Calculated properties

orthorhombic MgTbCsTe$_{3}$ (Cmcm, #63) / r2SCAN+rVV10 (remark: 4f levels left out) / calculated smallest direct gap 2.09 eV / calculated E$_{gap}$ with SO coupling 1.72 eV / calculated min. direct gap (incl. SOC) 1.83 eV
orthorhombic Sn$_{3}$KAs$_{3}$ (Pnma, #62) / HSE06 / calculated smallest direct gap 1.11 eV
Cu2CdO4 (I41/amd) / HSE06 / calculated smallest direct gap 2.72 eV / calculated E$_{gap}$ with SO coupling 2.41 eV
orthorhombic AlGa$_{2}$N$_{3}$ (Cmc2$_{1}$, #36) / HSE06 / calculated smallest direct gap 4.02 eV; vs measured: AlGa2N3 (alloy, P63mc): band gap 4.09 eV (film, photoluminescence peak)
PdSe5 (R-3) / HSE06 / calculated smallest direct gap 1.98 eV / ρ 3.98 g/cm³ / energy above the lowest-energy combination of other phases 56 meV atom⁻¹
monoclinic UMg$_{2}$Li$_{3}$O$_{6}$ (C2/m, #12) / HSE06 / calculated smallest direct gap 4.06 eV
K2HfWO6 (Fm-3m) / r2SCAN / calculated smallest direct gap 2.48 eV / calculated E$_{gap}$ with SO coupling 2.33 eV
monoclinic C$_{5}$H$_{5}$BClNO$_{2}$ (P2$_{1}$/c, #14) / r2SCAN+rVV10 / calculated smallest direct gap 4.15 eV
hexagonal NbNaSe$_{2}$ (P6$_{3}$/mmc, #194) / HSE06 / calculated smallest direct gap 1.52 eV / calculated E$_{gap}$ with SO coupling 0.97 eV
monoclinic V$_{3}$GaO$_{8}$ (Cm, #8) / HSE06 / calculated smallest direct gap 1.92 eV
Gd3MoO7 (Pnma) / HSE06 / calculated smallest direct gap 1.67 eV
triclinic C$_{12}$H$_{24}$Cl$_{2}$CuMn$_{2}$N$_{4}$O$_{8}$ (P$\bar{1}$, #2) / HSE06 / calculated smallest direct gap 3.32 eV
trigonal UMgCsBr$_{6}$ (P$\bar{3}$1c, #163) / HSE06 / calculated smallest direct gap 3.01 eV
rhombohedral Al$_{3}$Ga$_{2}$Cu$_{5}$O$_{10}$ (R$\bar{3}$m, #166) / HSE06 / calculated smallest direct gap 3.91 eV / calculated E$_{gap}$ with SO coupling 2.93 eV
orthorhombic InLaBa$_{2}$Se$_{5}$ (Cmc2$_{1}$, #36) / r2SCAN+rVV10 / calculated smallest direct gap 1.46 eV
orthorhombic LiNaB$_{4}$O$_{7}$ (Fdd2, #43) / HSE06 / calculated smallest direct gap 7.87 eV / calculated E$_{gap}$ with SO coupling 7.87 eV
monoclinic InCsP (C2/m, #12) / HSE06 / calculated smallest direct gap 1.73 eV / calculated E$_{gap}$ with SO coupling 1.14 eV
rhombohedral La$_{4}$KP$_{3}$Te$_{2}$ (R$\bar{3}$m, #166) / HSE06 / calculated smallest direct gap 1.05 eV / calculated E$_{gap}$ with SO coupling 0.38 eV / ρ 4.95 g/cm³ / energy above the lowest-energy combination of other phases 36 meV atom⁻¹
orthorhombic Fe$_{2}$GdBaO$_{5}$ (Pmma, #51) / HSE06 / calculated smallest direct gap 1.95 eV
monoclinic OsTl$_{2}$Br$_{4}$F$_{2}$ (C2/m, #12) / HSE06 / calculated smallest direct gap 2.06 eV
monoclinic In$_{2}$BaCs$_{2}$Br$_{6}$ (C2/m, #12) / r2SCAN+rVV10 / calculated smallest direct gap 2.87 eV
stillwellite-type BaBAsO$_{5}$ / GW (G0W0@r2SCAN) / calculated smallest direct gap 7.24 eV / quasiparticle weight at the valence band maximum 0.81 / quasi-particle pole strength at the conduction band bottom 0.85 / calculated E$_{gap}$ with SO coupling 7.24 eV / calculated min. direct gap (incl. SOC) 7.24 eV
monoclinic Sn$_{2}$SiF$_{8}$ (C2/m, #12) / HSE06 / calculated smallest direct gap 5.34 eV / calculated E$_{gap}$ with SO coupling 5.31 eV / calculated min. direct gap (incl. SOC) 5.31 eV
MgGaVO4 (No. 74) / GW (G0W0@r2SCAN) / calculated smallest direct gap 2.53 eV / calculated E$_{gap}$ with SO coupling 2.34 eV / quasiparticle weight at the valence band maximum 0.70 / quasi-particle pole strength at the conduction band bottom 0.70
cubic TiSrO$_{3}$ (Pm$\bar{3}$m, #221) / HSE06 / calculated smallest direct gap 3.71 eV / calculated E$_{gap}$ with SO coupling 3.32 eV; vs measured: smallest direct gap 3.75 eV (cubic perovskite), band gap 3.25 eV (perovskite, indirect)
orthorhombic PdSrO$_{2}$ (Cmme, #67) / HSE06 / calculated smallest direct gap 0.66 eV / calculated E$_{gap}$ with SO coupling 0.63 eV / calculated min. direct gap (incl. SOC) 0.66 eV
CdAuO2 (P-1) / HSE06 / calculated smallest direct gap 2.58 eV / calculated E$_{gap}$ with SO coupling 2.16 eV / calculated min. direct gap (incl. SOC) 2.53 eV
thortveitite-type V$_{2}$Mn$_{2}$O$_{7}$ / r2SCAN+U / calculated smallest direct gap 1.29 eV; vs measured: V2Mn2O7 (phase not stated): smallest direct gap 1.75 eV (film, optical direct transition)
triclinic Mo$_{2}$SrO$_{7}$ (P$\bar{1}$, #2) / r2SCAN / calculated smallest direct gap 2.38 eV
LiMgAlH6 (P321) / r2SCANh / calculated smallest direct gap 4.94 eV / ρ 1.35 g/cm³ / energy above the lowest-energy combination of other phases -13 meV atom⁻¹
monoclinic Ni$_{4}$SrP$_{6}$ (C2/c, #15) / HSE06 / calculated smallest direct gap 0.68 eV / calculated E$_{gap}$ with SO coupling 0.60 eV
rhombohedral Mg$_{3}$SiB$_{2}$O$_{12}$C$_{2}$ (R$\bar{3}$, #148) / HSE06 / calculated smallest direct gap 7.18 eV